DFT results

- BiGa2S4 (P4/nnc), temperature: 600, bands: hse06, doping: 19: r2SCAN's bands fitted to HSE06's (with spin-orbit coupling) HSE06+SOC band gap of the bands used (negative for band overlap) 2.40 eV
- platinum sulfide Pt₃S₈ (R3̄, no. 148): r2SCAN meta-GGA mean density of states in a window of roughly ±0.4 eV centred on EF 0.451 states/eV per atom
- Ti4Nb3Mo4 (C2/m): r2SCAN meta-GGA interband contribution to ε2 at 0.5 eV 164, interband contribution to ε2 at 0.75 eV 87, interband contribution to ε2 at 1 eV 52, interband contribution to ε2 at 1.25 eV 38, interband contribution to ε2 at 1.5 eV 29, interband contribution to ε2 at 2 eV 23
- YPd2Sn2 (P4/nmm): HSE06 hybrid DFT heat of formation -0.87 eV/atom
- barium platinum antimonide BaPt₂Sb₂ (P4/nmm, no. 129): r2SCAN meta-GGA worst-axis resistivity scaling figure of merit ρ0 × λ 52.5 ×10⁻¹⁶ Ω m²
- bismuth aluminum oxide BiAlO₃ (Pcca, no. 54), (001) face, film 4.9 angstroms in thickness: DFT-LDA surface electron affinity 2.96 eV
- PtS (P42/mmc), interstitial S, in the growth that favours it most: r2SCAN with HSE06 band edges formation energy ΔEf with the Fermi level at the center of the bandgap 3.62 eV
- Sc4GeTe3 (Cmmm): r2SCAN meta-GGA heat of formation -1.27 eV/atom
- ordered GaSb₀.₇₅As₀.₂₅ (P4̄3m, no. 215), antimony on the gallium site (SbGa): HSE06 hybrid DFT (remark: further charges may be stable) ε(2+/1+) − Ev 0.34 eV, Ec − ε(2+/1+) 0.12 eV
- titanium niobium carbide Ti₅NbC₃ (C2/m, no. 12): r2SCAN meta-GGA reflectance at a wavelength of 450 nm 45 %, reflectance at a wavelength of 550 nm 45 %, reflectance at a wavelength of 633 nm 44 %, reflectance at a wavelength of 650 nm 44 %
- Ge2TeSe6 (C2/m): r2SCAN+rVV10 mean density of states in a window of roughly ±0.4 eV centred on EF 0.169 states/eV per atom
- Tl2CaCoF6 (R-3m): r2SCAN+U net spin moment 0.30 Bohr magnetons per atom
- Ca-Pt-Ga compound Ca₄PtGa (C2/c, no. 15): r2SCAN meta-GGA average Ca Bader charge 1.24 e, average Pt Bader charge -2.24 e, average Ga Bader charge -2.70 e
- PbCuMn2Cl8 (Cmmm): r2SCAN+U+rVV10 calculated minimum direct band gap 0.54 eV, calculated band gap with SOC 0.48 eV
- K3SbSe4 (R3c), electrons: HSE06 with spin–orbit coupling thermoelectric power at 900 K and a carrier density of 1e+18 cm⁻³ -617 uV/K, thermoelectric power at 900 K and a carrier density of 1e+19 cm⁻³ -419 uV/K, thermoelectric power at 900 K and a carrier density of 1e+20 cm⁻³ -232 uV/K, thermoelectric power at 900 K and a carrier density of 1e+21 cm⁻³ -84 uV/K
- Sc₂SbSe (Pmmn, no. 59): r2SCAN meta-GGA interband contribution to ε2 at 3 eV 8.3, interband contribution to ε2 at 5 eV 8.8
- CdHgZnSe3 (Cm), (010) surface, 8.4 Å film: optB86b-vdW surface electron affinity 4.60 eV
- AsTe (P3̄m1, no. 164): r2SCAN+rVV10 mean Bader basin volume V_Bader of As 21.7 Å3, mean Bader basin volume V_Bader of Te 31.8 Å3
- chalcopyrite copper indium sulfide, hole-type charge carriers: HSE06 with spin–orbit coupling thermoelectric power at 600 K and a carrier density of 1e+18 cm⁻³ 689 uV/K, thermoelectric power at 600 K and a carrier density of 1e+19 cm⁻³ 491 uV/K, thermoelectric power at 600 K and a carrier density of 1e+20 cm⁻³ 295 uV/K, thermoelectric power at 600 K and a carrier density of 1e+21 cm⁻³ 122 uV/K
- ErMoO₄F (P2₁/c, no. 14), vacant erbium site (VEr), at the allowed chemical potentials that minimize its formation energy: r2SCAN with HSE06 band edges formation energy ΔEf with the Fermi level at the center of the bandgap 4.77 eV
- LaCrF7 (P21/c): r2SCAN+U E_above_hull 0.0 meV/atom, crystallographic density Dx 3.97 g/cm^3
- Pt2NbAl (P63/mmc): r2SCAN meta-GGA Fermi-level DOS including spin-orbit effects 0.41 per eV per atom, cohesive energy including spin-orbit coupling 5.91 eV/atom
- TiSi₂(010) [Fddd]/fcc Co(111) interface: r2SCAN+rVV10 work of separation 4.01 J m-2, closest atomic contact across the interface 2.33 Å, contact potential difference V_CPD -0.578 eV
- Ca₄As₂O(001) with a Ca₃BiN(100) overlayer: r2SCAN+rVV10 with HSE06 band edges conduction band discontinuity ΔEc (positive if higher in Ca₃BiN) -0.35 eV
- SrCaAl2Si2N6 (P1): r2SCAN meta-GGA calculated VBM–CBM gap 3.77 eV
- orthorhombic dimanganese boride: r2SCAN meta-GGA V/N 9.2 A^3/atom [observed: Mn2B (I4/mcm): volume 9.29 Å³/atom (diffraction)]
- lanthanum iridium bromide La₃IrBr₃ (I4₁32, no. 214): r2SCAN+rVV10 main component Vzz of the EFG tensor at La -4.28 ×10²¹ V/m², La quadrupolar asymmetry parameter ηQ 0.98, magnitude of e²qQ/h at the La site 21.3 MHz, highest NQR transition frequency for La 4.10 MHz, main component Vzz of the EFG tensor at Br 3.91 ×10²¹ V/m², Br quadrupolar asymmetry parameter ηQ 0.35
- Y-Ir-Au compound Y₅Ir₂Au (I4/mcm, no. 140): r2SCAN meta-GGA V/N 24.5 A^3/atom
- lanthanum actinium indium nitride LaAcInN₃ (P2₁/m, no. 11): r2SCAN meta-GGA E_above_hull 0.0 meV/atom, atomization energy per atom 5.04 eV/atom, crystallographic density Dx 8.38 g/cm^3, formation energy per atom including spin-orbit coupling -0.998 eV/atom
- Sr2MgPd3Ga4 (P-4m2): r2SCAN meta-GGA shortest Pd–Ga distance 2.55 Å, shortest Mg–Ga distance 2.67 Å, shortest Sr–Ga distance 3.34 Å
- lanthanum gold silicide LaAu₆Si₂ (P4/mmm, no. 123), (001) biaxial strain, ε = -1.6%: CHGNet 0.3.0 (machine-learned potential) V/N 19.2 A^3/atom
- scandium indium sulfide ScInS₂ (P6₃/mmc, no. 194): r2SCAN shifted to the HSE06 gap n⊥c (λ = 589 nm) 3.36, real part of the refractive index for E ∥ c at 589 nm 3.43